{"formula": "tetragonal Ni4Pt3Ti", "sg": "#139", "xc": "r2SCAN meta-GGA", "reflectance (450 nm) [%]": 67, "reflectance (550 nm) [%]": 65, "reflectance (633 nm) [%]": 67, "reflectance (650 nm) [%]": 67}
{"formula": "rhombohedral LiSeTeY", "sg": "#160", "xc": "HSE06 hybrid DFT", "calculated band gap [eV]": 1.81}
{"formula": "cubic AgSc2Sn", "sg": "#225", "xc": "r2SCAN meta-GGA", "mean Bader basin volume (Sc) [Å³]": 12.8, "mean Bader basin volume (Ag) [Å³]": 25.8, "mean Bader basin volume (Sn) [Å³]": 33.1}
{"formula": "gamma-CuI", "xc": "HSEsol", "volume [Å³ per atom]": 26.9, "expt.": "volume = 29.08 Å³/atom (diffraction)"}